HISS run on Al2InC (space group R-3m) finished: computed band gap Eg = 0.00 eV
r2SCAN+SOC run on trigonal yttrium oxyfluoride finished: computed band gap Eg = 5.44 eV; vs experiment: band gap 7.2 eV (powder)
HSE run on Hg2CaCs3F9 (space group P-3m1) finished: computed band gap Eg = 4.04 eV
PBE0-1/3 run on Ag2ZnPbS4 (space group I-4) finished: computed band gap Eg = 2.13 eV
GGA-PBEsol run on Sc2ZnGeN4 (space group I-42m), constrained to the ZnIn2GeN4 lattice finished: computed band gap Eg = 1.96 eV
GGA-PBEsol run on AlW6Nb (space group P4/mmm), +2.4% isotropic strain within the (001) plane finished: computed band gap Eg = 0.00 eV
HSE run on Bi2CdCaK2 (space group P-4m2) finished: computed band gap Eg = 0.60 eV
HSE run on CeOI2 (space group R3m) finished: computed band gap Eg = 0.93 eV